Computed values

FeB-type HfSi (Pnma) / r²SCAN / lowest optical phonon at the zone centre (negative if imaginary): 110.0 cm⁻¹ / mean linear thermal expansion coefficient at 300 K: 7.245 10⁻⁶/K / mean Grüneisen parameter at 300 K: 1.619 / heat capacity at constant pressure at 300 K: 44.74 J/(mol K) / entropy at 298.15 K: 53.60 J/(mol K)
tetragonal HfNbCN (P4/mmm) / GGA-PBEsol / lowest optical phonon at the zone centre (negative if imaginary): 174.6 cm⁻¹ / mean linear thermal expansion coefficient at 300 K: 5.843 10⁻⁶/K / thermal expansion coefficient across the c axis at 300 K: 5.514 10⁻⁶/K / thermal expansion coefficient along the c axis at 300 K: 6.500 10⁻⁶/K / mean Grüneisen parameter at 300 K: 1.849 / heat capacity at constant pressure at 300 K: 77.72 J/(mol K)
tetragonal Mg₂AgAlTe₄ (I4̄2m) / PET-OMAD-S (machine-learned potential) / lowest optical phonon at the zone centre (negative if imaginary): 40.59 cm⁻¹ / mean linear thermal expansion coefficient at 300 K: 5.782 10⁻⁶/K / mean Grüneisen parameter at 300 K: 0.560 / heat capacity at constant pressure at 300 K: 188.80 J/(mol K) / entropy at 298.15 K: 321.52 J/(mol K)
HfO2 (P42/nmc), at 7.5 GPa / r²SCAN / lowest optical phonon at the zone centre (negative if imaginary): 114.9 cm⁻¹ / mean linear thermal expansion coefficient at 300 K: 7.766 10⁻⁶/K / thermal expansion coefficient across the c axis at 300 K: 6.818 10⁻⁶/K / thermal expansion coefficient along the c axis at 300 K: 9.661 10⁻⁶/K / mean Grüneisen parameter at 300 K: 1.936 / heat capacity at constant pressure at 300 K: 56.01 J/(mol K) [lab value: HfO2 (monoclinic, P21/c) at ambient pressure: linear thermal expansion coefficient = 6.5 10⁻⁶/K (273 to 673 K); HfO2 (phase not stated) at ambient pressure: linear thermal expansion coefficient = 6.45 10⁻⁶/K (293 to 1973 K), linear thermal expansion coefficient = 6.5 10⁻⁶/K (298 to 573 K, typical insulator ceramic), heat capacity = 58.99 J/(mol K) (298 K)]
Cu2CdGeS4 (I-42m) / PET-OMAD-S (machine-learned potential) / lowest optical phonon at the zone centre (negative if imaginary): 61.12 cm⁻¹ / mean linear thermal expansion coefficient at 300 K: 5.509 10⁻⁶/K / mean Grüneisen parameter at 300 K: 0.649 / heat capacity at constant pressure at 300 K: 182.16 J/(mol K) / entropy at 298.15 K: 258.16 J/(mol K)
rhombohedral AuRhO₂ (R3̄m) / GGA-PBEsol / lowest optical phonon at the zone centre (negative if imaginary): 105.3 cm⁻¹ / mean linear thermal expansion coefficient at 300 K: 5.913 10⁻⁶/K / thermal expansion coefficient across the c axis at 300 K: 4.728 10⁻⁶/K / thermal expansion coefficient along the c axis at 300 K: 8.281 10⁻⁶/K / mean Grüneisen parameter at 300 K: 1.312 / heat capacity at constant pressure at 300 K: 76.44 J/(mol K)
orthorhombic InAl₂N₃ (Cmc2₁) / PET-OMAD-S (machine-learned potential) / lowest optical phonon at the zone centre (negative if imaginary): 126.3 cm⁻¹ / mean linear thermal expansion coefficient at 300 K: 3.777 10⁻⁶/K / mean Grüneisen parameter at 300 K: 0.834 / heat capacity at constant pressure at 300 K: 101.52 J/(mol K) / entropy at 298.15 K: 86.46 J/(mol K)
half-Heusler TiCoAs (F-43m) / r²SCAN / lowest optical phonon at the zone centre (negative if imaginary): 255.1 cm⁻¹ / mean linear thermal expansion coefficient at 300 K: 7.507 10⁻⁶/K / mean Grüneisen parameter at 300 K: 1.561 / heat capacity at constant pressure at 300 K: 67.62 J/(mol K) / entropy at 298.15 K: 72.84 J/(mol K)
orthorhombic Au₂Ag (Immm) / PET-OMAD-S (machine-learned potential) / lowest optical phonon at the zone centre (negative if imaginary): 69.43 cm⁻¹ / mean linear thermal expansion coefficient at 300 K: 15.51 10⁻⁶/K / mean Grüneisen parameter at 300 K: 2.691 / heat capacity at constant pressure at 300 K: 76.08 J/(mol K) / entropy at 298.15 K: 137.76 J/(mol K)
NiB (Cmcm) / GGA-PBEsol / lowest optical phonon at the zone centre (negative if imaginary): 206.3 cm⁻¹ / mean linear thermal expansion coefficient at 300 K: 8.486 10⁻⁶/K / mean Grüneisen parameter at 300 K: 1.809 / heat capacity at constant pressure at 300 K: 37.86 J/(mol K) / entropy at 298.15 K: 34.46 J/(mol K) [lab value: heat capacity = 34.63 J/(mol K) (298.15 K), standard entropy = 30.1 J/(mol K) (298 K)]
orthorhombic In₃GaAl₂P₆ (Pmm2) / PET-OMAD-S (machine-learned potential) / lowest optical phonon at the zone centre (negative if imaginary): 52.02 cm⁻¹ / mean linear thermal expansion coefficient at 300 K: 3.317 10⁻⁶/K / mean Grüneisen parameter at 300 K: 0.451 / heat capacity at constant pressure at 300 K: 263.8 J/(mol K) / entropy at 298.15 K: 343.3 J/(mol K)
W2NiB2 (Immm) / GGA-PBEsol / lowest optical phonon at the zone centre (negative if imaginary): 160.1 cm⁻¹ / mean linear thermal expansion coefficient at 300 K: 5.492 10⁻⁶/K / mean Grüneisen parameter at 300 K: 1.787 / heat capacity at constant pressure at 300 K: 99.25 J/(mol K) / entropy at 298.15 K: 102.15 J/(mol K)
trigonal B₃PAsSb (P3m1) / r²SCAN / lowest optical phonon at the zone centre (negative if imaginary): 107.5 cm⁻¹ / mean linear thermal expansion coefficient at 300 K: 4.148 10⁻⁶/K / thermal expansion coefficient across the c axis at 300 K: 4.364 10⁻⁶/K / thermal expansion coefficient along the c axis at 300 K: 3.717 10⁻⁶/K / mean Grüneisen parameter at 300 K: 0.844 / heat capacity at constant pressure at 300 K: 102.54 J/(mol K)
orthorhombic SiSn (Pnnm) / r²SCAN / lowest optical phonon at the zone centre (negative if imaginary): 53.12 cm⁻¹ / mean linear thermal expansion coefficient at 300 K: 4.550 10⁻⁶/K / mean Grüneisen parameter at 300 K: 0.637 / heat capacity at constant pressure at 300 K: 44.56 J/(mol K) / entropy at 298.15 K: 60.84 J/(mol K)
Hf3ZrCN3 (Pmmm) / GGA-PBEsol / lowest optical phonon at the zone centre (negative if imaginary): 122.3 cm⁻¹ / mean linear thermal expansion coefficient at 300 K: 5.843 10⁻⁶/K / mean Grüneisen parameter at 300 K: 1.748 / heat capacity at constant pressure at 300 K: 157.76 J/(mol K) / entropy at 298.15 K: 163.60 J/(mol K)
cubic HfRu₂Ge (Fm3̄m) / PET-OMAD-S (machine-learned potential) / lowest optical phonon at the zone centre (negative if imaginary): 177.0 cm⁻¹ / mean linear thermal expansion coefficient at 300 K: 7.055 10⁻⁶/K / mean Grüneisen parameter at 300 K: 1.793 / heat capacity at constant pressure at 300 K: 94.72 J/(mol K) / entropy at 298.15 K: 122.76 J/(mol K)
orthorhombic Sn₂PbSiO₈ (Cmmm) / GGA-PBEsol / lowest optical phonon at the zone centre (negative if imaginary): 84.38 cm⁻¹ / mean linear thermal expansion coefficient at 300 K: 4.113 10⁻⁶/K / mean Grüneisen parameter at 300 K: 0.866 / heat capacity at constant pressure at 300 K: 221.6 J/(mol K) / entropy at 298.15 K: 213.6 J/(mol K)
ZrIrP (F-43m) / GGA-PBEsol / lowest optical phonon at the zone centre (negative if imaginary): 207.1 cm⁻¹ / mean linear thermal expansion coefficient at 300 K: 6.652 10⁻⁶/K / mean Grüneisen parameter at 300 K: 1.732 / heat capacity at constant pressure at 300 K: 69.33 J/(mol K) / entropy at 298.15 K: 88.29 J/(mol K) / birefringence (extraordinary less ordinary index): 0.000
monoclinic Ga₂S₃ / GGA-PBEsol / lowest optical phonon at the zone centre (negative if imaginary): 67.99 cm⁻¹ / mean linear thermal expansion coefficient at 300 K: 9.521 10⁻⁶/K / mean Grüneisen parameter at 300 K: 0.567 / heat capacity at constant pressure at 300 K: 111.70 J/(mol K) / entropy at 298.15 K: 143.85 J/(mol K) [lab value: heat capacity = 24.999 cal/(mol K) (298 K), standard entropy = 142.8 J/(mol K) (monoclinic ordered metal-deficient zinc blende, powder, 298 K, integration of measured heat capacity)]
cubic WSi (P2₁3) / PET-OMAD-S (machine-learned potential) / lowest optical phonon at the zone centre (negative if imaginary): 102.5 cm⁻¹ / mean linear thermal expansion coefficient at 300 K: 6.969 10⁻⁶/K / mean Grüneisen parameter at 300 K: 1.889 / heat capacity at constant pressure at 300 K: 44.86 J/(mol K) / entropy at 298.15 K: 56.56 J/(mol K)
orthorhombic BeCd₃Se₂Te₂ (Cmm2) / GGA-PBEsol / lowest optical phonon at the zone centre (negative if imaginary): 38.83 cm⁻¹ / mean linear thermal expansion coefficient at 300 K: 5.649 10⁻⁶/K / mean Grüneisen parameter at 300 K: 0.615 / heat capacity at constant pressure at 300 K: 188.08 J/(mol K) / entropy at 298.15 K: 323.92 J/(mol K)
cubic TiRuAl₂ (F4̄3m) / GGA-PBEsol / lowest optical phonon at the zone centre (negative if imaginary): 189.1 cm⁻¹ / mean linear thermal expansion coefficient at 300 K: 9.466 10⁻⁶/K / mean Grüneisen parameter at 300 K: 1.913 / heat capacity at constant pressure at 300 K: 88.72 J/(mol K) / entropy at 298.15 K: 96.80 J/(mol K)
orthorhombic Ga₂Al₃N₅ (Imm2) / r²SCAN / lowest optical phonon at the zone centre (negative if imaginary): 156.8 cm⁻¹ / mean linear thermal expansion coefficient at 300 K: 3.053 10⁻⁶/K / mean Grüneisen parameter at 300 K: 0.771 / heat capacity at constant pressure at 300 K: 159.7 J/(mol K) / entropy at 298.15 K: 124.5 J/(mol K)
BeCd2S3 (I-4m2) / GGA-PBEsol / lowest optical phonon at the zone centre (negative if imaginary): 47.28 cm⁻¹ / mean linear thermal expansion coefficient at 300 K: 5.343 10⁻⁶/K / mean Grüneisen parameter at 300 K: 0.640 / heat capacity at constant pressure at 300 K: 132.12 J/(mol K) / entropy at 298.15 K: 177.66 J/(mol K)